r²SCAN predicts that LaFeCoGe2 in I-4m2, no. 119 has a mean atomic volume of 18 Å^3/atom.
PBEsol+D3(BJ) gives phosphorus trifluoride in Ama2, no. 40 (pressurized to 0.5 GPa) a mean atomic volume of 14 Å^3/atom.
r²SCAN predicts that Mn4Zn5Ga2 in P2/m, no. 10 has a mean atomic volume of 15 Å^3/atom.
PBE+D3 gives beryllonite (sodium beryllium phosphate) in P21/c, no. 14 a mean atomic volume of 11 Å^3/atom. In the lab, it shows a volume of 10.65 Å³/atom (diffraction).
r²SCAN predicts that PbCd3SSe3 in Pmm2 has a mean atomic volume of 30 Å^3/atom.
optB88-vdW gives Ca6HfS8 in Fm-3m, no. 225 a mean atomic volume of 24 Å^3/atom.
r²SCAN predicts that ScTaOs2 in Fm-3m, no. 225 has a mean atomic volume of 16 Å^3/atom.
r2SCAN+rVV10 gives Cs3MgSn2Cl9 in P-3m1, no. 164 a mean atomic volume of 31 Å^3/atom.
BEEF-vdW predicts that arsenic monosulfide in C2/c, no. 15 (pressurized to 3 GPa) has a mean atomic volume of 23 Å^3/atom. Experimentally, AsS (C2/c) at ambient pressure has a volume of 25.36 Å³/atom (diffraction).
r2SCANh gives La10OSe14 in I41/acd a mean atomic volume of 27 Å^3/atom. In experiments on it, the volume is 26.52 Å³/atom (153 K, diffraction).
r²SCAN predicts that Ca3Ru4Ge4 in I-43m has a mean atomic volume of 20 Å^3/atom.
PBE0 predicts that L12 TmPt3 has a mean atomic volume of 17 Å^3/atom. Experimentally, it has a volume of 16.48 Å³/atom (diffraction).